DFT results

NaNd3GeS7 (P63), (10-10) surface, ending in S over S and Nd, from the bulk band edges by r2SCAN (remark: 4f levels left out) -> CBM depth below vacuum 3.72 eV
Ti3Rh2Pd2 (C2/m) by r2SCAN -> enthalpy of formation -0.69 eV per atom
TiSn₃O₈ (Immm) by r2SCAN with HSE06 band edges (remark: only lower bounds) -> p-type doping limit above the VBM 0.91 eV, n-type doping limit below the CBM -0.71 eV
film of cubic Mg₃P₂(110) on cubic InAs(110) by r2SCAN+rVV10 -> work of separation W_sep 1.43 J m-2, shortest interatomic distance across the interface 2.55 Å, interface dipole -0.562 eV
Ca₃In₂O₆ (Pbam), temperature: 300 by self-consistent phonons (a learned potential corrected by r2SCAN, on DFT's structure as the potential relaxed it when warm) -> SCPH lowest static phonon frequency of the superlattice at 300 K with an interatomic potential corrected to the r2SCAN level 42 cm^-1, static-limit frequency of the lowest-lying mode that doubles the unit cell, from SCPH at 300 K with a machine-learned potential corrected to the r2SCAN level 107 cm^-1, static frequency of the lowest Γ-point optical phonon at 300 K from SCPH with an r2SCAN-corrected potential 42 cm^-1, vibrational anharmonicity σ at 300 K calculated by SCPH with an r2SCAN-corrected machine-learning force field 0.221, equilibrium volume at 300 K (SCPH, r2SCAN-corrected MLIP) 13.42 Å^3/atom, SCPH lattice vibrational free energy at 300 K (r2SCAN-corrected machine-learned force field) 27.3 meV per atom
TiAl2 (Cmcm) by HSEsol -> electronic density of states near the Fermi level (within about 0.2 eV) 0.500 states/eV per atom
beta-GeS₂ (P2₁/c) by r2SCAN+rVV10 -> cell volume per atom 25.8 Å^3/atom [experiment: volume 25.78 Å³/atom (diffraction)]
GeTeSe (C2/c) by r2SCAN+rVV10 -> ρ 5.05 g/cc, decomposition energy (negative if stable) 13 meV per atom, E_coh 3.25 eV per atom [experiment: GeTeSe (α): density 5.6 g/cm³]
Hg₄STeSe₂ (Cm) by r2SCAN -> Γ-point frequency of the computational cell's topmost phonon branch 242.9 cm^-1, alloy formation enthalpy from the Cm parent compounds Hg₄SSe₃ and Hg₄STe₃ 7.533 meV per atom
ScAu2Al2 (P4/nmm) by r2SCAN -> number of 3d electrons per scandium atom in filled states 1.8, Sc 3d-band center vs. EF (occupied states) -1.59 eV, number of 5d electrons per gold atom in filled states 9.6, Au 5d-band center vs. EF (occupied states) -5.75 eV, number of 3p electrons per aluminum atom in filled states 2.5, Al 3p-band center vs. EF (occupied states) -3.56 eV
hcp Ru (P63/mmc) by SCAN+rVV10 -> electronic density of states near the Fermi level (within about 0.2 eV) 0.734 states/eV per atom, mean Fermi velocity ⟨vF⟩ 6.971 10⁵ m/s
film of body-centered cubic Mo(110) on cuprite Cu₂O(110) by r2SCAN+rVV10 -> shortest interatomic distance across the interface 1.99 Å
MgPtNpO₆ (P-31c) by r2SCAN -> dNN(Pt–O) 2.02 Å, dNN(Np–O) 2.08 Å, dNN(Mg–O) 2.12 Å
amorphous Co₅₂Cr₂₀B₂₈ by r2SCAN (remark: a learned potential made the glass) -> isochoric specific heat capacity from harmonic phonons at 100 K 0.218 J/(g K), isochoric specific heat capacity from harmonic phonons at 150 K 0.325 J/(g K), isochoric specific heat capacity from harmonic phonons at 200 K 0.394 J/(g K), isochoric specific heat capacity from harmonic phonons at 250 K 0.439 J/(g K), isochoric specific heat capacity from harmonic phonons at 300 K 0.469 J/(g K), isochoric specific heat capacity from harmonic phonons at 400 K 0.506 J/(g K)
vacancy-ordered double perovskite K₂PdCl₆ by HSE06 -> calculated direct band gap 2.27 eV, calculated band gap in the presence of spin-orbit coupling 2.23 eV
KNa₂YBr₆ (R3) by HSE06 -> calculated Eg 5.79 eV
CrB-type PrNi(001) surface, PrNi-terminated, with PrNi beneath by r2SCAN -> outward displacement of the outermost Pr atoms relative to the slab centre -0.03 Å, outward displacement of the outermost Ni atoms relative to the slab centre -0.30 Å
Y₂In₃Si₂ (C2/m) by r2SCAN -> ε1 at 633 nm -2.3, Im(ε) at 633 nm 29
WMn2B4 (Immm) by r2SCAN with spin–orbit coupling -> orbital moment per W atom (M ∥ a) 0.000 μB, orbital moment per Mn atom (M ∥ a) 0.029 μB, m_orb(Mn) for M ∥ b 0.033 μB
FrTiVF₆ (Imma) by r2SCAN+U -> ⟨μ_spin(Ti)⟩ including induced moments 1 μB, ⟨μ_spin(V)⟩ including induced moments 3 μB
NaZnP (P4/nmm), at 300 K by r2SCAN -> percentage ratio of third-order to harmonic forces under classical thermal sampling 22, percent of heat-carrying phonon scattering due to four-phonon processes 8, percentage of κ_lat carried by phonon coherences 5
In₄Sb₃Se (Pmm2) by SevenNet-l3i5 (machine-learned potential) -> cell volume per atom 28.9 Å^3/atom
Ba₃InSe₄Br (I4/mcm), Se-on-Br antisite by HSE06 -> (+3/+1) transition level above the valence band 0.32 eV, (+3/+1) transition level below the conduction band 2.83 eV, (+1/−1) transition level above the valence band 0.72 eV, (+1/−1) transition level below the conduction band 2.43 eV
YNiSi (Pnma) by r2SCAN -> rigidity modulus 66.1 GPa, elastic modulus 167 GPa, Poisson coefficient 0.26, ρ 5.73 g/cc, bulk modulus −V(∂P/∂V) 115 GPa, AU 0.41
LiSrAlF₆ (LiSAF) by r2SCAN -> average vibrational frequency of the lithium atoms 370 cm^-1, average vibrational frequency of the strontium atoms 137 cm^-1, average vibrational frequency of the aluminum atoms 463 cm^-1, average vibrational frequency of the fluorine atoms 306 cm^-1
Na5GeP3 (P21/c) by HSE06 -> calculated direct band gap 1.86 eV, calculated band gap in the presence of spin-orbit coupling 1.75 eV
Mg2CuIn (Amm2) by r2SCAN -> Vzz(Cu) 1.40 ×10²¹ V/m², asymmetry parameter of the electric field gradient at Cu 0.99, Cu NQCC (absolute value) 7.43 MHz, highest nuclear quadrupole resonance frequency of copper 4.28 MHz, Vzz(In) 13.7 ×10²¹ V/m², asymmetry parameter of the electric field gradient at In 0.30
BaPtF (R-3m) by r2SCAN (remark: without LO-TO splitting) -> top zone-centre optical mode 242 cm^-1
lawrencite (FeCl₂) (R-3m) by rVV10 -> spin contribution to the Fe magnetic moment 3.47 μB [experiment: ordered moment 4.2 μB (for Fe, 4.2 K)]
film of cubic CdSe(100) on monoclinic Ga₂O₃(100) by r2SCAN+rVV10 -> work of separation W_sep 0.541 J m-2, shortest interatomic distance across the interface 2.36 Å, interface dipole -0.0180 eV
Mg2SnO4 (P4122) by r2SCAN -> highest thickness-shear piezoelectric coupling K² 0.0 %, maximum e31,f of a clamped film 0.01 C/m², highest piezoelectric harvester figure of merit 0 GPa
CuMnO₃ (P-1) by r2SCAN+U shifted to the HSE06 gap -> n at 589 nm along the indicatrix axis 41° from the crystallographic c axis 2.67, n (λ = 589 nm, E at 37° to b) 2.90, refractive index n at 38° from [100] (λ = 589 nm) 2.96